DFT results

At the r²SCAN level, Y<sub>4</sub>IrPd<sub>3</sub> [Pmm2, #25] shows an average volume per atom of 22.0 A^3/atom.
According to r²SCAN, Sc4MgRh3 [P4/mmm] (remark: metallic, and in good metals electrons carry most of the heat) has a Pugh ratio (K/G) of 3.24, a v<sub>l</sub> of 5.15 km/s, a transverse sound velocity of 2.41 km/s, a mean acoustic wave velocity of 2.71 km/s, a Debye temperature of 310 K and a minimum lattice contribution to the thermal conductivity of 0.82 W m-1 K-1.
According to r²SCAN, Y8AuSe4S3 [R-3m] has a free-carrier plasma frequency of 2.99 eV, a square root of the mean-square Fermi velocity of 3.69 ×10⁵ m/s, a resistivity–mean free path product (ρλ) of 23.3 ×10⁻¹⁶ Ω m², an ω<sub>p</sub>,min of 2.66 eV, a maximum plasma frequency of 3.15 eV and a product of bulk resistivity and mean free path (ρ<sub>0λ</sub>) along the optimal axis of 20.8 ×10⁻¹⁶ Ω m².
According to r2SCAN+rVV10, Pu<sub>3</sub>Br<sub>7</sub>Cl [P3m1, #156] has a PDOS(E<sub>F</sub>) of plutonium 6d orbitals per eV per atom of Pu of 0.050, a PDOS(E<sub>F</sub>) of plutonium 5f orbitals per eV per atom of Pu of 2.67, a PDOS(E<sub>F</sub>) of bromine 4p orbitals per eV per atom of Br of 0.030 and a PDOS(E<sub>F</sub>) of chlorine 3p orbitals per eV per atom of Cl of 0.039.
According to GGA-PBEsol, MgNiO<sub>2</sub> [I4<sub>1</sub>/amd, #141] (remark: not the ground state; without LO-TO splitting) has an ω<sub>max</sub>(Γ) of 483 cm-1.
According to r2SCAN+rVV10, a film of Rh (110) on BeSiN<sub>2</sub> (010) has a closest atomic contact across the interface of 2.04 Å and an interface dipole Δ of -0.500 eV.
According to r2SCAN+rVV10, Ca5TeSe4 [I4/m] (at 600 K) has a phonon thermal conductivity of 3.9 W m-1 K-1, a lattice thermal conductivity without isotope scattering of 4.0 W m-1 K-1, a polycrystalline lattice thermal conductivity (100 nm grain size) of 2.7 W m-1 K-1, a phonon thermal diffusivity D<sub>ph</sub> of 2.6 mm²/s, an isochoric heat capacity per unit volume of 1.51 MJ/(m³ K) and an anharmonic phonon line width in % of frequency (heat-capacity-weighted average) of 2.8.
At the HSE06+D3(BJ) level, W<sub>5</sub>Se<sub>2</sub> [I4/mmm, #139] shows a density of electronic states g(E) within roughly 0.2 eV on either side of the Fermi level of 0.348 states/eV per atom, an arithmetic mean of the Voigt and Reuss shear moduli of 49.20 GPa, an isotropic Young's modulus in the Voigt–Reuss–Hill (VRH) scheme of 133.9 GPa, an elastic stiffness coefficient c<sub>11</sub> of 405.0 GPa, an elastic stiffness coefficient c<sub>12</sub> of 102.5 GPa and an elastic stiffness coefficient c<sub>13</sub> of 87.56 GPa.
According to r2SCAN + SOC, ZrCoNiAl [F-43m, #216] has a Zr orbital moment for magnetization along the a axis of -0.005 μB, a Co orbital moment for magnetization along the a axis of 0.044 μB and a Ni orbital moment for magnetization along the a axis of 0.033 μB.
At the r2SCAN+rVV10 level, GeSe monolayer in contact with Zn (0001) shows a work of adhesion W<sub>adh</sub> for rigid separation of 0.587 J/m2, an interlayer distance of 3.00 Å, a WF of the contact of 4.251 eV and a vacuum level change (sheet-covered minus bare surface) of -0.097 eV.
According to r²SCAN, Ti<sub>3</sub>Ni<sub>2</sub>Pd<sub>2</sub>As<sub>4</sub> [Pm, #6] has a stiffness coefficient c<sub>46</sub> of -1.1 GPa.
According to r2SCAN+U, InVBr<sub>2</sub>F [P4/mmm, #123] has an AFM–PM transition temperature T<sub>N</sub> of 83 K, a magnetic transition temperature (MFA) of 119 K, a Curie–Weiss temperature of -121 K, a total magnon bandwidth W<sub>mag</sub> of 21 meV and a speed of the fastest magnons of 8.9 km/s.
At the r2SCAN+rVV10 with HSE06 band edges level, the NaInSe<sub>2</sub> (10-14)/AlGaAs<sub>2</sub> (100) [zincblende (110)] interface shows a ΔE<sub>v</sub> (NaInSe<sub>2</sub> relative to AlGaAs<sub>2</sub>) of -1.47 eV and a ΔE<sub>c</sub> (NaInSe<sub>2</sub> relative to AlGaAs<sub>2</sub>) of -1.43 eV.
At the r²SCAN level, Na<sub>4</sub>Zn<sub>2</sub>GeSi [Amm2, #38] shows a formation energy from the elements of -0.15 eV per atom.
At the r2SCAN with HSE06's shift level, Ge<sub>0.29</sub>Sb<sub>0.24</sub>Te<sub>0.1</sub>Se<sub>0.37</sub> glass (remark: a learned potential made the glass; this method failed a lab check: Tauc gap, between like materials) shows a theoretical E<sub>Tauc</sub> of 0.759 eV.
According to r2SCAN+rVV10, EuBr<sub>2</sub>·6H<sub>2</sub>O [P321, #150] has an electron effective mass of 0.44 m_e.
According to r2SCAN with HSE06 band edges, a K-on-Ba substitution in BaPd(SO<sub>4</sub>)<sub>2</sub> [C2/m, #12] (defect formation energy minimized over growth conditions) (remark: further charges may be stable) has an E<sub>f</sub>(q = 0, E<sub>F</sub> = E<sub>VBM</sub>) of 0.34 eV and an E<sub>f</sub>(q = -1, E<sub>F</sub> = E<sub>VBM</sub>) of 1.70 eV.
At the r2SCAN+D4 level, GeSiSe<sub>3</sub> [P2<sub>1</sub>/c, #14] shows a compression modulus of 22 GPa.
According to PET-OMat-S (machine-learned potential), ordered Mo<sub>0.75</sub>W<sub>0.25</sub> [Fm-3m, #225] has a lowest optical phonon frequency at Γ (imaginary shown as negative) of 165.7 cm-1.
According to TASK, ThTiO4 [I41/a] has a TASK-calculated energy separation between the lowest direct gap and the fundamental gap of 0.08 eV.
According to r2SCAN+rVV10, 1:2 ordered perovskite barium magnesium niobate has a cell length a of 5.765 Å and a lattice parameter c of 7.076 Å. As measured, it has a = 5.8, c = 7.09 Å (powder X-ray diffraction).
At the r2SCAN+rVV10 with HSE06 band edges level, the Sc<sub>2</sub>O<sub>3</sub> (100)/ferroelectric orthorhombic ZrO<sub>2</sub> (100) interface shows a ΔE<sub>v</sub> (Sc<sub>2</sub>O<sub>3</sub> relative to ZrO<sub>2</sub>) of 0.342 eV and a ΔE<sub>c</sub> (Sc<sub>2</sub>O<sub>3</sub> relative to ZrO<sub>2</sub>) of 0.526 eV.
According to HSE06 + SOC, hole carriers in K<sub>3</sub>(B<sub>12</sub>H<sub>12</sub>)Br [R-3m, #166] has a S (900 K, doping 1e+18 cm⁻³) of 796 μV K⁻¹, a S (900 K, doping 1e+19 cm⁻³) of 598 μV K⁻¹, a S (900 K, doping 1e+20 cm⁻³) of 399 μV K⁻¹ and a S (900 K, doping 1e+21 cm⁻³) of 198 μV K⁻¹.
At the HSE level, CsW2O6 [I41/amd] shows a theoretical band gap of 0.00 eV.